| Compound | Symmetry | Case | Method | Remark | Result | observed |
|---|---|---|---|---|---|---|
| Zr2Sc3N4(10-11) surface | R-3m | 8.3 Å thick layer | GGA-PBEsol | - | electronic density of states near the Fermi level (within about 0.2 eV) 0.622 states/eV per atom | - |
| Rh4La2Ge3P | P-4m2 | - | r²SCAN | - | maximum ρλ over the transport axes 37.6 ×10⁻¹⁶ Ω m² | - |
| UTlK2Br6 | C2/m | - | r²SCAN+U shifted to the HSE06 gap | - | photon energy hν at the 1 per micron onset of direct absorption 3.01 eV; calculated absorption onset energy minus bandgap 0.11 eV; photon energy hν at the 10 per micron onset of direct absorption 3.51 eV; coefficient of direct absorption for 589 nm light 0.00 per μm; photovoltaic efficiency limit of a 0.5 μm film from direct optical transitions 4.4 % | - |
| CuZnTiP3O12 | R3c | - | r²SCAN shifted to the HSE06 gap | - | refractive index perpendicular to the c axis at 589 nm 2.33; refractive index nc at 589 nm 2.37 | - |
| Zr3Y5 | Cmmm | - | r²SCAN | - | volume-normalised absorption cross-section of a small spherical particle in water over 400–700 nm 18 μm²/μm³; volume-normalised absorption cross-section of a small spherical particle in water over 700–1350 nm 5.7 μm²/μm³ | - |
| Re3TlSe4Cl2 | P-1 | vacancy on the Tl sublattice, growth conditions most conducive to defect formation | r²SCAN+rVV10 with HSE06 band edges | further charges may be stable | defect formation enthalpy with the Fermi energy at midgap -0.12 eV | - |
| cubic InP (110) with a hexagonal Zr (10-11) overlayer | - | - | r²SCAN+rVV10 | - | shortest interatomic distance across the interface 2.47 Å; interfacial dipole -0.95 eV | - |
| Zn5Be2S5Te2 | R3m | - | HSE | - | calculated Eg (direct) 1.247 eV; directional harmonic mean hole mass ⟨1/mh*⟩⁻¹ 0.320 m₀ | - |
| IrAlBa2O6 | Fm-3m | - | HSE | - | largest magnitude of the magnetisation integrated over one Ir-centred atomic sphere 0.83 Bohr magnetons; largest magnitude of the magnetisation integrated over one O-centred atomic sphere 0.14 Bohr magnetons | - |
| KAgN2O6 | C2/c | - | r²SCAN | - | electron effective mass m* along a direction tilted 17° from the reciprocal axis a* 1.1 m₀; me*[010] 1.7 m₀; electron effective mass at 17° from the c axis 4.8 m₀ | - |
| AuTaTiN | P-3m1 | - | GGA-PBEsol | - | magnetic moment 0.00 Bohr magnetons per atom | - |
| BiInS | C2/m | holes | r²SCAN+SOC | The undoped crystal's own electrons and holes change the coefficient by 10 μV/K or more up to 10¹⁹ per cm³ at 600 K and up to 10¹⁹ at 900 K, and the second set's often at heavier doping and lower temperature too. Those values hang on the gap, and on giving electrons and holes the same relaxation time. r2SCAN usually makes a gap too narrow. HSE06 gives these bands a gap of 0.41 eV | maximum power factor divided by relaxation time at 300 K 14 ×10¹⁰ W/(m K² s); maximum power factor divided by relaxation time at 600 K 28 ×10¹⁰ W/(m K² s); maximum power factor divided by relaxation time at 900 K 37 ×10¹⁰ W/(m K² s) | - |
| Ba2GeSe2S2 | P21/m | - | r²SCAN+rVV10 | - | stiffness coefficient c44 18.8 GPa; stiffness coefficient c55 23.0 GPa; stiffness coefficient c66 4.6 GPa; stiffness coefficient c15 -17.5 GPa; stiffness coefficient c25 1.4 GPa; stiffness coefficient c35 2.0 GPa | - |
| AgLaBaSe3 | Cmcm | - | r²SCAN+SOC | - | undoped thermopower at 900 K with ∇T along a -421 μV/K; intrinsic Seebeck coefficient along the b axis at 900 K -116 μV/K; intrinsic Scc(900 K) -180 μV/K | - |
| CsH2N | P1 | - | DD-RSH-CAM | - | calculated energy band gap 4.91 eV | - |
| ReMoW2Se8 | Imm2 | +3% biaxial strain parallel to (010), zero out-of-plane strain | r²SCAN+D3(BJ) | - | electronic density of states near the Fermi level (within about 0.4 eV) 0.256 states/eV per atom; strain energy 19.24 meV/atom; mean in-plane normal stress in the tension-positive convention 4.897 GPa | - |
| In2CuSc | I4/mmm | - | r²SCAN | - | Cu quadrupolar coupling constant CQ (absolute value) 0.641 MHz; maximum copper nuclear quadrupole resonance (NQR) frequency 0.320 MHz | - |
| cubic CsPbBr3 | Pm-3m | - | SCAN | - | average electron effective mass 0.22 m₀ | - |
| ScZrRuFe | F-43m | -2.25% biaxial strain in the (001) plane | HSE | - | frequency of the lowest Γ-point optical mode (negative values denote imaginary frequencies) 205.6 cm^-1 | - |
| Ir5In2B4 | Cm | - | r²SCAN | - | N_5d(EF) of Ir in states/(eV·Ir atom) 0.36; N_5s(EF) of In in states/(eV·In atom) 0.061; N_5p(EF) of In in states/(eV·In atom) 0.18; N_2p(EF) of B in states/(eV·B atom) 0.095 | - |
| bytízite (Cu3SbSe3) | - | - | MS2 | - | formation enthalpy -0.08 eV/atom | formation enthalpy = -164 kJ/mol (powder, 298 K, EMF) |
| ordered Ge0.75Si0.25(110) surface | P21/m | slab thickness 10.1 Å, H-passivated | HSE | - | nucleus-to-nucleus film thickness excluding hydrogen atoms 8.853 Å; shortest distance between non-H atoms 2.355 Å | - |
| Na4Er3InO8 | R-3m | - | r²SCAN | - | me* (DOS) 0.38 m₀; electron effective density of states (Nc) at 300 K 6e+18 cm⁻³; E_CB2 − E_CB1 1.98 eV | - |
| V2FeO6 | C2/c | - | r²SCAN+U and HSE06 | - | strongest infrared line wavenumber 666 cm^-1; intensity of the strongest IR band 4748 km/mol; sum of IR intensities 9915 km/mol; highest polar LO phonon frequency 1011 cm^-1 | - |